Formula	Symmetry	Case	Method	Remark	Result	measured
La3 Pt2 Rh7	R-3m	-	r²SCAN	-	Fermi-level DOS including spin-orbit effects 0.74 per eV per atom; atomization energy per atom with SOC 5.55 eV/atom	-
Ca1 Mo1 O12 P3 Ti1	R3c	-	r2SCAN+U	-	average Bader charge of Ca 1.69 e; average Bader charge of Ti 2.49 e; average Bader charge of Mo 2.15 e; average Bader charge of P 3.90 e; average Bader charge of O -1.50 e	-
F6 K1 La1 Pb1	P3	-	HSE	-	me* 1.40 mₑ	-
Ag1 La3 Mg2	P4/mmm	-	r²SCAN	-	unscreened Drude ħω_p 3.26 eV; lowest unscreened intraband plasma energy over electric-field directions 2.99 eV; position of the lowest plasmon resonance 4.91 eV; energy width of the transparent range above the plasmon 0.00 eV; −ε1/ε2 at 633 nm 0.46; absorptance averaged over the solar spectrum in the opaque limit 40 %	-
BeO(10-10) (P6_3mc)/BaTe3(100) (P-42_1m) interface	-	-	r2SCAN+rVV10	-	work of separation 0.365 J/m^2; shortest distance across the interface 2.55 angstrom; interface dipole Δ -0.00946 eV	-
Cu4BP	P4/mmm	-	LDA	-	ΔEf 0.13 eV/atom	-
Ba2Ni4CuSi4	C2/m	-	r²SCAN	-	ρ × λ (worst axis) 38.2 ×10⁻¹⁶ Ω m²	-
Ca2 Na1 O6 Os1	P2_1/c	-	r²SCAN	-	absolute local spin moment on Os including SOC 0.39 μ_B; net spin magnetisation including spin-orbit coupling 0.93 μB per formula unit	-
Ag2 Sb1 Sn1	Fm-3m	-	MS-PBEl	-	average DOS within approximately ±0.2 eV of the Fermi level 0.326 states/eV per atom; avg. Fermi velocity vF 11.92 10⁵ m/s	-
Ag2 Mg1 Si1 Te4	I-4	-	a fit to the RPA's screening (on r2SCAN's bands)	-	inverse range of the dielectric screening 1.15 Å⁻¹	-
ZnAl2O4	Cmcm	-	LDA	-	volume per atom 8.5 Å³ per atom	ZnAl2O4 (Fd-3m): volume 9.44 Å³/atom (diffraction)
As16 Ru1 Sb16 Sn15 Zn16	P1	-	r2SCAN+rVV10	-	bulk elastic modulus 58 GPa	-
B19 VPt	-	uniaxial strain ∥ [001]: +4.5%	r²SCAN	-	distance from platinum to the furthest atom in its first coordination sphere 2.904 angstrom; mean transverse strain ε_trans -1.080 %	-
Co4 Mn3 Pt1	P-4m2	-	PBEsol+DMFT	-	largest persistent d-electron local moment in the paramagnet 3.576 μ_B; largest instantaneous d-shell magnetic moment 3.737 μ_B	-
Ba2FeScO6	Fm-3m	-	r2SCAN+U	-	volume per atom 12.8 Å³ per atom	-
C1 La2	P-3m1	-	r²SCAN	-	computed electronic band gap 0.00 eV	-
Al2 N3 P1 Sb2	P3m1	-	SevenNet-l3i5 (machine-learned potential)	doubtful: it relaxed to a cell whose proportions differ from the given one's by over 8%	lowest zone-center optical phonon frequency (negative if imaginary) 36.29 cm⁻¹	-
Mg1 Rh1 Sr4	C2/c	-	r²SCAN	-	plasma frequency ωp 2.48 eV; √⟨v_F²⟩ 3.52 ×10⁵ m/s; figure of merit ρ0λ 29.8 ×10⁻¹⁶ Ω m²; minimum plasma frequency 2.23 eV; largest intraband plasma frequency 2.70 eV; ρλ product along the best axis 25.4 ×10⁻¹⁶ Ω m²	-
Cd1 Cs1 Li1 O2	C2/m	-	GGA-PBEsol	-	ΘD (elastic) 207.2 K	-
disilicon dinitride oxide	Cmc2_1	-	r²SCAN	-	EFG tensor eigenvalue Vzz for Si -0.74 ×10²¹ V/m²; quadrupole asymmetry parameter for silicon 0.73; EFG tensor eigenvalue Vzz for O 8.94 ×10²¹ V/m²; quadrupole asymmetry parameter for oxygen 0.07; absolute value of eQV_zz/h at the oxygen nucleus 5.53 MHz; highest NQR transition frequency for O 1.66 MHz	-
Ba1 Mn1 Na2 O8 P2	P-3m1	-	r2SCAN+U	has imaginary modes	most imaginary phonon frequency -126 cm⁻¹; maximum phonon frequency 1148 cm⁻¹; maximum ωLO(Γ) 1142 cm⁻¹	-
ordered Ti2Ta0.5Nb0.5	P-1	-	r²SCAN	-	average QTAIM atomic volume of Ti 14.1 Å³; average QTAIM atomic volume of Ta 26.3 Å³; average QTAIM atomic volume of Nb 22.1 Å³	-
Br1 Ca2 O4 P1	Pbcm	-	r2SCAN shifted to the HSE06 gap	-	direct optical absorption onset E_onset at 1 μm⁻¹ 6.00 eV; computed blueshift of the absorption onset from the bandgap 0.09 eV; direct optical absorption onset E_onset at 10 μm⁻¹ 7.22 eV; direct optical absorption coefficient α at λ = 589 nm 0.00 per μm; ideal solar cell efficiency for a 0.5 μm thick absorber with direct absorption only 0.0 %	-
Pd4 Sc1 Ti1	Cmcm	-	r²SCAN	-	λ_dip (reflectance) 550 nm; R_min at the reflectivity dip 49 %	-
rhombohedral dysprosium oxyfluoride	-	O_F	r2SCAN with HSE06 band edges	-	N_unpaired (q = +2) 1; N_unpaired (q = +1) 0.00; N_unpaired (q = -1) 0.00	-
Bi1 Co1 Mn2 O6	C222_1	-	r2SCAN+U+rVV10	-	density ρ 6.89 g/cm³; energy relative to competing phases 61 meV/atom	-
manganese aluminum	C2/m	(001)-oriented surface	r²SCAN	-	work function Φ 4.58 eV	-
bismuth thiophosphate	P2_1/c	-	r2SCAN+rVV10	-	average QTAIM atomic volume of Bi 21.4 Å³; average QTAIM atomic volume of P 10.1 Å³; average QTAIM atomic volume of S 29.0 Å³	-
Ga2 Ge2 O8 Sr1	P2_1/c	Vac_Ge, Wyckoff 4e, x = 0.44, y = 0.7, z = 0.06	r2SCAN with HSE06 band edges	further charges may be stable	ZPL (h⁺ capture at q = -2) 3.05 eV; Franck–Condon relaxation energy on hole trapping by the -2 charge state 0.95 eV; mean phonon energy of the q → q + 1 hole-capture transition with q = -2 58 meV; HR factor S, lower limit (h⁺ capture, charge state -2) 16.4; classical barrier ΔEb for non-radiative hole capture in the -2 charge state 1.16 eV; vertical emission energy for radiative hole capture by the -2 state 2.10 eV	-
Co1 Ni5	Amm2	-	r²SCAN	-	elastic modulus c11 371 GPa; elastic modulus c12 130 GPa; elastic modulus c13 153 GPa; elastic modulus c22 398 GPa; elastic modulus c23 154 GPa; elastic modulus c33 370 GPa	-
In0.5Al0.0625Ga0.4375As/Al0.625Ga0.375As0.4375Sb0.5625 on Al0.625Ga0.375As0.4375Sb0.5625(001)	-	-	HSE06 + SOC	-	band offset CBM(Al0.625Ga0.375As0.4375Sb0.5625) − CBM(In0.5Al0.0625Ga0.4375As) 1.01 eV; band offset VBM(In0.5Al0.0625Ga0.4375As) − VBM(Al0.625Ga0.375As0.4375Sb0.5625) -0.169 eV; computed band gap Eg of In0.5Al0.0625Ga0.4375As 0.651 eV; computed band gap Eg of Al0.625Ga0.375As0.4375Sb0.5625 1.49 eV	-
Ba1 K2 Mo2 O8	R-3m	-	r²SCAN	-	volume per atom 17.1 Å³ per atom	-